r²SCAN+rVV10 run on Ga2CrTe4 (space group P-3m1) finished: sliding energy barrier = 2.41 meV Å⁻², sliding energy barrier (higher value if there are two interlayer gaps) = 2.41 meV Å⁻²
r²SCAN+rVV10 run on rhombohedral PtP₂S₆ (space group R3), evaluated at temperature T = 300 K finished: lattice thermal conductivity = 11 W m-1 K-1, κ_L (isotopically pure) = 11 W m-1 K-1, lattice thermal conductivity at a crystallite size of 100 nm = 4.9 W m-1 K-1, lattice component of thermal diffusivity = 6.5 mm²/s, volumetric heat capacity at constant volume = 1.68 MJ/(m³ K), anharmonic phonon line width in % of frequency (heat-capacity-weighted average) = 0.64
DFT-r2SCAN run on tetragonal Be₂CuAlTe₄ (space group I4̄2m) finished: lowest q = 0 optical phonon frequency ν_opt (minus sign if imaginary) = 79.72 cm⁻¹, orientationally averaged electronic relative permittivity ε_r,∞ = 7.648, static refractive index n(0) averaged over directions = 2.766, double refraction (n_e − n_o) = 0.006
r²SCAN+rVV10 run on trigonal LiNpI₆ (space group P3̄1m) finished: zz component of the Li electric-field-gradient tensor in its principal axis system = 0.007 ×10²¹ V/m², EFG asymmetry parameter η at the Li site = 0.02, Li quadrupolar coupling constant C_Q (absolute value) = 0.0065 MHz, highest NQR transition frequency for Li = 0.0032 MHz, zz component of the I electric-field-gradient tensor in its principal axis system = 20.4 ×10²¹ V/m², EFG asymmetry parameter η at the I site = 0.37
r²SCAN+rVV10 run on orthorhombic RbNiUSe₃ (space group Cmcm) finished: Drude plasma energy ħΩ_p = 1.31 eV, rms electron group velocity at E_F = 2.34 ×10⁵ m/s, interconnect figure of merit ρλ = 68.6 ×10⁻¹⁶ Ω m², minimum plasma frequency = 0.14 eV, largest intraband plasma frequency = 2.09 eV, best-axis ρλ = 27.5 ×10⁻¹⁶ Ω m²
r²SCAN with HSE06 band edges run on tetragonal Na₂HgO₂ (space group I4/mmm), substitutional La on the Hg site (LaHg) (remark: further charges may be stable) finished: N_unpaired (q = +1) = 0.00, N_unpaired (q = 0) = 1
r²SCAN+rVV10 run on triclinic Cs₄Re₆(CN)₄S₉ (space group P1̄), (011̄) facet, outermost layer N, subsurface N and Cs finished: perpendicular relaxation of the outermost nitrogen atoms away from the slab's central plane = -0.17 Å
HSE12+SOC run on Ti2S (space group P-3m1), on the lattice of Zr2S (remark: doubtful) finished: average band velocity magnitude at E_F = 2.306 10⁵ m/s
r²SCAN+rVV10 run on orthorhombic CrSbS₃ (space group Pnma) finished: distance between the nearest chromium and sulfur atoms = 2.37 Å, distance between the nearest antimony and sulfur atoms = 2.52 Å
DFT-HSE06 run on orthorhombic SrAu₂SnSe₄ (space group I222) finished: calculated bandgap energy = 1.59 eV
DFT-r2SCAN run on monoclinic Ca₃P₂O₈ (space group C2/m) finished: lowest q = 0 optical phonon frequency ν_opt (minus sign if imaginary) = -47.20 cm⁻¹, orientationally averaged electronic relative permittivity ε_r,∞ = 3.035, static refractive index n(0) averaged over directions = 1.742 [measured: Ca3P2O8 (phase not stated): refractive index = 1.63]
DFT-r2SCAN run on hexagonal AmMg₃P₃ (space group P6₃/mmc) finished: N(E_F) with SOC = 0.29 per eV per atom
r²SCAN with HSE06's shift run on Al-Y-Si-O-N glass (cation ratio Al:Y:Si = 57:23:20, N/(N+O) = 0.1) (remark: a learned potential made the glass) finished: calculated Tauc gap = 5.361 eV, refractive index at a wavelength of 633 nm = 1.766
PET-MAD-S 1.6 (machine-learned potential) run on trigonal RbSnInBr₆ (space group P312) finished: V/N = 39.2 A^3/atom
r²SCAN with HSE06 band edges run on zircon (ZrSiO₄), substitutional N on the O site (NO), in the growth environment that most promotes this defect finished: charge-state +2 formation energy (E_F at the VB maximum) = 0.21 eV, charge-state +1 formation energy (E_F at the VB maximum) = 1.19 eV, charge-state 0 formation energy (E_F at the VB maximum) = 2.38 eV, charge-state -1 formation energy (E_F at the VB maximum) = 4.90 eV
DFT-r2SCAN run on tetragonal Na₂Fe₂OSe₂ (space group I4/mmm) finished: single-axis rms displacement u_rms (Na, 298 K) = 0.124 Å, single-axis rms displacement u_rms (Fe, 298 K) = 0.103 Å, single-axis rms displacement u_rms (O, 298 K) = 0.093 Å, single-axis rms displacement u_rms (Se, 298 K) = 0.093 Å
DFT-HSE06 run on orthorhombic Sn₂PbMg₂Se₂Te₃ (space group Immm) finished: calculated bandgap energy = 0.74 eV
DFT-r2SCAN run on cubic Ba₂PdTaO₆ (space group Fm3̄m) finished: formation energy from the elements = -2.57 eV atom⁻¹
r²SCAN+SOC run on Cu2PtAl3 (space group Cmmm) finished: formation energy from the elements = -0.47 eV atom⁻¹
r²SCAN + SOC run on orthorhombic CuSnAsS₄ (space group Imma) (remark: The undoped crystal's own electrons and holes change the coefficient by 10 μV/K or more up to 10¹⁸ per cm³ at 300 K, up to 10¹⁹ at 600 K and up to 10²⁰ at 900 K, and the second set's often at heavier doping and lower temperature too. Those values, of which some even have their sign reversed, hang on the gap, and on giving electrons and holes the same relaxation time. r2SCAN usually makes a gap too narrow. HSE06 gives these bands a gap of 0.66 eV) finished: Seebeck coefficient S_a of the undoped material at 300 K = -102 μV K⁻¹, Seebeck coefficient S_a of the undoped material at 600 K = -34 μV K⁻¹, Seebeck coefficient S_a of the undoped material at 900 K = -50 μV K⁻¹, intrinsic Seebeck coefficient along the b axis at 300 K = -41 μV K⁻¹, intrinsic Seebeck coefficient along the b axis at 600 K = -19 μV K⁻¹, intrinsic Seebeck coefficient along the b axis at 900 K = -44 μV K⁻¹
DFT-r2SCAN run on Li3SbSe3 (space group R3c) finished: avg. Bader vol. (Li) = 4.0 Å^3, avg. Bader vol. (Sb) = 28.4 Å^3, avg. Bader vol. (Se) = 40.2 Å^3
DFT-HSE06 run on amorphous In2O3, holes trapped by the film itself, mean over sites (remark: this method failed its lab check; a learned potential made the glass) finished: effective correlation energy U for charge state +1 = -1.03 eV
DFT-r2SCAN run on orthorhombic Sc₃GaO₆ (space group Cmc2₁), evaluated at temperature T = 600 K finished: frequency at 50% cumulative lattice thermal conductivity for 100 nm grains = 89 cm⁻¹, frequency at 90% cumulative lattice thermal conductivity for 100 nm grains = 324 cm⁻¹
DFT-HSE06 run on triclinic Li₂W₂O₇ (space group P1̄) finished: calculated minimum direct energy gap = 5.30 eV, calculated E_g^SOC = 5.20 eV, crystal density = 5.98 g/cm^3, energy above the convex hull of competing phases = 7 meV atom⁻¹ [measured: optical gap = 4.03 eV (powder, absorption onset in UV-Vis diffuse reflectance)]